SCAN+rVV10 predicts that the yttrium copper arsenide YCu3As2 (space group P-3m1) has a volume of 15.8 Å³ per atom.
DFT-r2SCAN gives Ga (space group Pa-3) a volume of 18.3 Å³ per atom. In experiments on Ga (Cmcm), the volume is 18.63 Å³/atom (220 K, diffraction).